Calculated properties

[r2SCAN shifted to the HSE06 gap] KTeO2F (P21/c): refractive index at 589 nm at 51° to the c axis = 1.72, refractive index at 589 nm in a direction 26° from the a axis = 1.81, refractive index at 589 nm for light polarized along b = 1.81
[r2SCAN+U] K3NpCl6 (P21/c): energy above the convex hull = 28 meV atom⁻¹, calculated density = 2.91 g/cm3
[WC] γ-iron disilicide(110) slab, 9.4 Å film (remark: doubtful: it includes the strain energy of another functional's geometry): surface formation energy = 1.73 J m-2
[GAM] In2GaAlP4 (P3m1), at 2 GPa (remark: without LO-TO splitting): ω_max(Γ) = 444 cm⁻¹
[r2SCANh] La16Ir15AsO48 (P1): calculated VBM–CBM gap = 2.01 eV
[r2SCAN+rVV10] Tl₂USb₂S₆ (P1̄, triclinic): splitting between the top valence band and the next same-spin band = 0.04 eV
[r2SCAN] α-tin monoxide, fluorine–vacancy defect pair (FO–VO): (3+/+) thermodynamic transition level above the valence band edge = -0.06 eV
[HSE06 with spin–orbit coupling] Ba₆Hf₅S₁₆ (I4/mmm, tetragonal), holes: Seebeck coefficient α for a doping density of 1e+18/cm³ at 300 K = 609 μV/K, Seebeck coefficient α for a doping density of 1e+19/cm³ at 300 K = 414 μV/K, Seebeck coefficient α for a doping density of 1e+20/cm³ at 300 K = 240 μV/K, Seebeck coefficient α for a doping density of 1e+21/cm³ at 300 K = 70 μV/K
[PBEsol] Zr₃Hf₂AlC₂ (P3m1, trigonal): lowest zone-centre optic mode frequency (negative when imaginary) = 45.42 cm⁻¹, phonon-limited basal-plane resistivity at 300 K = 28.76 uOhm cm, phonon-induced electrical resistivity in the c direction at 300 K = 234.8 uOhm cm, λ_ep = 0.377, electronic mean free path at T = 300 K = 6.835 nm
[dielectric-dependent PBE0] GaN covered by Ga₀.₆La₀.₄O₁.₅ (remark: a learned potential made the glass): calculated dielectric film band gap (E_g) = 5.196 eV
[r2SCAN+rVV10] La₄InTe₂Se (P2/m, monoclinic): imaginary dielectric function ε_2 (interband only) at 3 eV = 4.1, imaginary dielectric function ε_2 (interband only) at 5 eV = 7.5
[r2SCAN+U+rVV10] C₄H₈CuN₂O₆ (P2₁/c, monoclinic): energy above the convex hull = 151 meV atom⁻¹, calculated density = 1.88 g/cm3
[r2SCAN] PtCo3Al4 (P4/mmm): average volume per atom = 12.1 Å³ per atom
[r2SCAN+rVV10] Cu₂ZnSnTe₂Se₂ (C2, monoclinic), at 300 K: cutoff frequency for 50% of the phonon heat transport = 32 cm⁻¹, cutoff frequency for 90% of the phonon heat transport = 72 cm⁻¹
[PBEsol] NiTa₂O₆ (nickel tantalate) (Cmmm, orthorhombic) (remark: not the ground state): average volume per atom = 11.2 Å³ per atom; vs lab value: NiTa2O6 (P42/mnm): volume 11.33 Å³/atom (diffraction)
[HSE06] Hf2TiS6 (C2/m), interstitial Hf (remark: further charges may be stable): (+/0) thermodynamic transition level above the valence band edge = 1.31 eV, (+/0) thermodynamic transition level below the conduction band edge = 0.00 eV
[r2SCAN] Y₃NiPt₂Zn₃ (P6̄2m, hexagonal): ε_1 at 633 nm = -0.15, imaginary part of the dielectric function at 633 nm = 14
[r2SCAN] ZrV₂Al₄ (I4/mmm, tetragonal): G = 99 GPa, Young's modulus = 233 GPa
[PBEsol] ScIn2N3 (P-3m1), -0.75% biaxial strain in the (0001) plane (remark: doubtful): average electronic part of the relative permittivity = 9.473, mean long-wavelength refractive index = 3.078
[r2SCAN with HSE06 band edges] CsNbB₂O₆ (Pmn2₁, orthorhombic), hydrogen interstitial (Hᵢ), in the growth that favours it most: E_form at the VBM (q = +1) = -2.53 eV, E_form at the VBM (q = 0) = 1.13 eV, E_form at the VBM (q = -1) = 5.39 eV
[r2SCAN] VW5Mo6 (Immm): unscreened free-carrier plasma energy ħω_p = 7.09 eV, minimum Drude plasma frequency over polarization directions = 6.98 eV, lowest plasmon energy = 15.53 eV, solar absorptance of an opaque sample = 36 %, visible transmittance T_vis at a film thickness of 10 nm = 17 %, spectral width of the hyperbolic regime = 0.00 eV
[r2SCAN with spin–orbit coupling] rock-salt strontium oxide (Fm3̄m, cubic), holes: Seebeck coefficient α for a doping density of 1e+18/cm³ at 600 K = 860 μV/K, Seebeck coefficient α for a doping density of 1e+19/cm³ at 600 K = 662 μV/K, Seebeck coefficient α for a doping density of 1e+20/cm³ at 600 K = 464 μV/K, Seebeck coefficient α for a doping density of 1e+21/cm³ at 600 K = 275 μV/K
[SevenNet-0 (machine-learned potential)] MgCd₂ZnSe₄ (R3m, rhombohedral): heat of formation = -0.79 eV/atom
[r2SCAN] NdNi₂Al₃ (P6/mmm, hexagonal): heat of formation = -0.62 eV/atom
[DD-RSH-CAM] BaGa₂Se₄ (Cccm, orthorhombic), potassium replacing barium (KBa) (remark: further charges may be stable): (+/-) thermodynamic transition level above the valence band edge = 0.43 eV, (+/-) thermodynamic transition level below the conduction band edge = 3.01 eV
[r2SCAN] Ti₃Nb₃Al₂ (Pmmm, orthorhombic): heat of formation = -0.26 eV/atom
[r2SCAN+rVV10] Cd(OH)2 (P-3m1): V_zz at the H nucleus = 4.32 ×10²¹ V/m², asymmetry parameter η of the H EFG tensor = 0.00, abs(C_Q) for H = 0.299 MHz, highest NQR transition frequency for H = 0.224 MHz
[r2SCAN] Zr₈Bi₂S (C2/m, monoclinic): G = 48.5 GPa, Young's modulus = 126 GPa, Poisson's ratio ν = 0.30, calculated density = 7.76 g/cm3, K = 105 GPa, universal anisotropic index = 0.78
[r2SCAN+U] Ba2FeSbO6 (Fm-3m): heat of formation = -2.43 eV/atom
[r2SCAN+U] Ca₃CoRhO₆ (P1̄, triclinic), at 300 K: cutoff frequency for 50% of the phonon heat transport = 67 cm⁻¹, cutoff frequency for 90% of the phonon heat transport = 260 cm⁻¹
[r2SCAN+rVV10] SrPb₃I₈ (R3̄m, rhombohedral): single-layer electron affinity = 3.58 eV, monolayer thickness between outermost atomic centers = 3.72 Å, single-layer strain on separation from the parent crystal = 0.0 %, bulk interlayer spacing = 7.04 Å, nearest atom-pair distance across the interlayer gap = 4.26 Å
[r2SCAN] LaNb2Si2C (P4/mmm): heat of formation = -0.69 eV/atom